We ran r2SCAN with the coupling to phonons on ScTi2N3 [Immm] and found that its electronic specific heat coefficient γ calculated with r2SCAN is 7.39 mJ/(mol K²).

We ran r2SCAN+rVV10 on Mg2Al2Te2Se3 [P-3m1, #164] and found that its bulk modulus B_0 is 34 GPa.

When Hg2ZnSe2I2 [C2, #5] is calculated with DFT-r2SCAN, the density is 6.27 g/cc, the decomposition energy ΔE_d (compound minus competing phases) is 40 meV atom⁻¹ and the atomization energy per atom is 1.88 eV/atom.

When Sm on Mg's site in MgBeSn2As4 [I-4] (in the growth that favours it most) is calculated with r2SCAN+rVV10 with HSE06 band edges, the defect formation energy at the valence band maximum (q = +1) is 1.58 eV, the defect formation energy at the valence band maximum (q = 0) is 2.83 eV and the defect formation energy at the valence band maximum (q = -1) is 4.42 eV.

We ran r2SCAN+rVV10 on Ba2AlSbS5 [Pnma, #62] and found that its 44 component of the elastic stiffness tensor in Voigt notation is 30.3 GPa, its 55 component of the elastic stiffness tensor in Voigt notation is 17.2 GPa and its 66 component of the elastic stiffness tensor in Voigt notation is 14.7 GPa.

We ran DFT-PBEsol on Cd2Zn3HgS5Te [P1, #1] and found that its V/N is 23.2 Å³/atom.

When NiPd5 [P4/mmm, #123] is calculated with DFT-r2SCAN, the L* is 87, the a* coordinate in CIELAB color space is 1, the CIE b* is 4 and the chroma C* is 4.

We ran r2SCAN+rVV10 on BaSrMnSe3 [Pnma, #62] and found that its mean vibrational wavenumber of the Ba sublattice is 92 cm⁻¹, its mean vibrational wavenumber of the Sr sublattice is 103 cm⁻¹, its mean vibrational wavenumber of the Mn sublattice is 166 cm⁻¹ and its mean vibrational wavenumber of the Se sublattice is 126 cm⁻¹.

When Mg2Nb2O7 [P-1] is calculated with r2SCAN shifted to the HSE06 gap, the optical absorption edge at 1 μm⁻¹ (direct transitions only) is 5.15 eV, the calculated absorption onset relative to the band gap is 0.15 eV, the optical absorption edge at 10 μm⁻¹ (direct transitions only) is 5.49 eV, the direct absorption coefficient at 589 nm is 0.00 per μm and the limiting efficiency of a 0.5-micrometre-thick solar cell based on the direct absorption spectrum is 0.0 %.

We ran DFT-r2SCAN on Sc2Pd2Si3 [Cmcm] and found that its DOS at the Fermi level is 0.48 per eV per atom.

When BaCu4Ga4 [I4/m, #87] is calculated with DFT-r2SCAN, the barium 5d density of states at the Fermi energy per eV per barium atom is 0.47, the copper 3d density of states at the Fermi energy per eV per copper atom is 0.039, the gallium 4s density of states at the Fermi energy per eV per gallium atom is 0.033 and the gallium 4p density of states at the Fermi energy per eV per gallium atom is 0.14.

When LaYZn2Ge2 [P63/mmc] is calculated with DFT-r2SCAN, the imaginary part of the dielectric constant due to interband transitions at 0.5 eV is 0.75, the imaginary part of the dielectric constant due to interband transitions at 0.75 eV is 8.5, the imaginary part of the dielectric constant due to interband transitions at 1 eV is 24, the imaginary part of the dielectric constant due to interband transitions at 1.25 eV is 22, the imaginary part of the dielectric constant due to interband transitions at 1.5 eV is 20 and the imaginary part of the dielectric constant due to interband transitions at 2 eV is 24.

We ran DFT-r2SCAN on Rb2HgZr3O8 [R3m, #160] and found that its V_zz(Zr) is 12.2 ×10²¹ V/m², its η_Q(Zr) is 0.53, its absolute value of the nuclear quadrupole coupling constant of zirconium is 52.1 MHz and its highest nuclear quadrupole resonance frequency of zirconium is 14.9 MHz.

When Y2FeSn2 [C2/m, #12] is calculated with DFT-HSE06, the calculated energy gap is 0.00 eV.

When C40 CrSi2 [P6222, #180] is calculated with DFT-r2SCAN, the calculated energy gap is 0.57 eV. In the lab, it shows a band gap of 0.3 eV (300 K).

We ran DFT-r2SCAN on Ag3GeO4 [P-1] and found that its calculated lowest direct bandgap is 0.53 eV.

We ran DFT-HSE06 on a neutral vacant O site in K5CoSeO2 [P4/mmm, #123] (supercell size: 36 atoms) and found that its total spin moment per cell is 8 μ_B and its highest spin moment of any atom is 2.331 μ_B.

When K3SrTe [P4/nmm, #129] is calculated with DFT-r2SCAN, the TDDFT reflectance at 58.4 nm is 0.50 %, the TDDFT reflectance at 30.4 nm is 0.17 %, the TD-DFT optical penetration depth δ_p at λ = 58.4 nm is 38.5 nm and the TD-DFT optical penetration depth δ_p at λ = 30.4 nm is 81.2 nm.

When TeS2 [C2, #5] is calculated with HSE06+D3, the lattice parameter a is 8.439 Å, the b is 4.372 Å, the cell length c is 4.813 Å, the density is 3.586 g/cc, the mean nearest-neighbor separation is 2.176 Å and the lattice parameter β (conventional cell) is 90.35 °.

When Zr2InC MAX phase is calculated with rev-vdW-DF2, the bulk modulus B_0 is 124 GPa. In experiments on it, the bulk modulus is 127 GPa (211 MAX phase, hexagonal, powder, high-pressure XRD in DAC).

When Ba2Mo3As3 [P-6m2, #187] is calculated with DFT-r2SCAN, the Mo–Mo nearest-neighbor distance is 2.65 Å, the NN Mo–As separation is 2.68 Å and the NN Ba–As separation is 3.19 Å.

We ran PET-OMAD-S (machine-learned potential) on ordered Ba0.75Sr0.25 [Pmm2, #25] and found that its V/N is 56.9 Å³/atom.

When MgIn(BO3)2 [R-3, #148] is calculated with DFT-HSE06, the highest O on-site moment magnitude within atom-centered spheres is 0.12 μ_B.

We ran PET-OMat-S (machine-learned potential) on MnPd4Cu3 [P4/mmm] and found that its bulk modulus B_0 is 143 GPa.